| compound | symmetry | method | result | lab value |
|---|---|---|---|---|
| CoNi9Pt2 | P4/mmm | r2SCAN | μ_0M 0.83 T; spin polarization at E_F -74 % | - |
| Gd2Mo2O7 | I4_1/a | r2SCAN+U | μ_0M 1.50 T | Gd2Mo2O7 (cubic pyrochlore, Fd-3m): saturation moment per atom 1.436 μB (powder, 2.5 K, magnetisation) |
| Mn2Co2NiRhGa2 | P-4m2 | r2SCAN | μ_0M 1.12 T; spin polarization at E_F 40 % | - |
| Li2NiCr3O8 | R-3m | r2SCAN+U | μ_0M 0.68 T; spin polarization at E_F 100 % | - |
| CeMgSn2 | I-42m | r2SCAN | μ_0M 0.11 T; spin polarization at E_F 41 % | - |
| Eu2SiN3 | Cmce | r2SCAN | μ_0M 1.81 T; spin polarization at E_F 100 % | - |
| La2PuTaN5 | Cmc21 | r2SCAN | μ_0M 0.34 T | - |
| Ba8Mn3N8 | C2/m | r2SCAN | μ_0M 0.010 T; spin polarization at E_F -78 % | - |
| Sr12Fe8O27 | P-1 | r2SCAN+U | μ_0M 0.66 T; spin polarization at E_F 100 % | - |
| Na2RhH2F8 | C2/m | r2SCAN | μ_0M 0.080 T | - |
| Bi2MgIrO6 | P2_1/c | r2SCAN | μ_0M 0.093 T; spin polarization at E_F -98 % | - |
| Pu6VO12 | P-1 | r2SCAN+U | μ_0M 1.24 T; spin polarization at E_F 100 % | - |
| L10 NiPd | P4/mmm | r2SCAN | μ_0M 0.55 T; spin polarization at E_F -80 % | - |
| C10H10CuN6O6 | P-1 | r2SCAN+rVV10 | μ_0M 0.034 T | - |
| Gd5Si3 | P6_3/mcm | r2SCAN | μ_0M 2.17 T; spin polarization at E_F 92 % | - |
| Fe5Co3 | Im-3m | r2SCAN | μ_0M 2.43 T; spin polarization at E_F 9 % | - |